Simulation summary

* B2 CoGa in Pm-3m, at 10 GPa: r2SCAN+SOC volume 11.0 A^3/atom; vs expt.: CoGa (Pm-3m) at ambient pressure: volume = 11.98 Å³/atom (diffraction)
* C4H5CdN2O4P in #14: r2SCAN+rVV10 volume 10.6 A^3/atom; vs expt.: volume = 11.02 Å³/atom (293 K, diffraction)
* KC2O2 in #12: PBEsol volume 16.2 A^3/atom
* intermetallic La3PdNi2 in #123: PBEsol volume 21.9 A^3/atom
* MgHgZn2SeS3 in #8: OFR2 volume 22.3 A^3/atom
* intermetallic BaCu2Zn2 in #15: r2SCAN volume 21.2 A^3/atom
* SrTlAlSe4 (strontium thallium aluminum selenide) in #125: HSE06 volume 29.6 A^3/atom
* intermetallic Ca2AgCd in #225: PBEsol volume 25.4 A^3/atom
* Cu2SnTe3 (copper tin telluride) in #44, -0.8% biaxial strain in the (001) plane: HSE12s volume 29.0 A^3/atom
* intermetallic CoAg8 in #139: r2SCAN volume 16.8 A^3/atom
* TaMn2Pt8 in C2/m: r2SCAN volume 15.3 A^3/atom
* ErCuS2 (erbium copper sulfide) in #62: r2SCAN volume 20.2 A^3/atom; vs expt.: volume = 20.58 Å³/atom (diffraction)
* CaPuTe2 (calcium plutonium telluride) in #164: r2SCAN+rVV10 volume 31.7 A^3/atom
* Ni2GaGe3 (nickel gallium germanide) in #160: r2SCAN volume 15.0 A^3/atom
* TeOF2 in #4: r2SCAN+rVV10 volume 14.6 A^3/atom; vs expt.: volume = 15.07 Å³/atom (diffraction)
* intermetallic Y2PdNiAl4 in #38: PBEsol volume 18.0 A^3/atom
* HgO (mercury oxide) in #15: r2SCAN+D3(BJ) volume 16.2 A^3/atom; vs expt.: HgO (Imm2): volume = 16.13 Å³/atom (diffraction)
* In3GaTe2S2 in #22, at 3 GPa: PBEsol (remark: doubtful: the k-mesh, or the interpolation on it, may be too coarse) volume 24.3 A^3/atom
* intermetallic CaLiBi in #139: r2SCAN volume 27.9 A^3/atom
* LaW4O12 (lanthanum tungsten oxide) in #229: r2SCAN volume 13.5 A^3/atom
* C13H16AgClN2 in #2: r2SCAN+rVV10 volume 9.8 A^3/atom
* NbOF in P-1, no spin: r2SCAN volume 13.0 A^3/atom
* Rb2SrCaAsP in #6, 2 + 2 superlattice: PBEsol volume 35.2 A^3/atom
* ScWN3 in R3c: r2SCAN volume 11.6 A^3/atom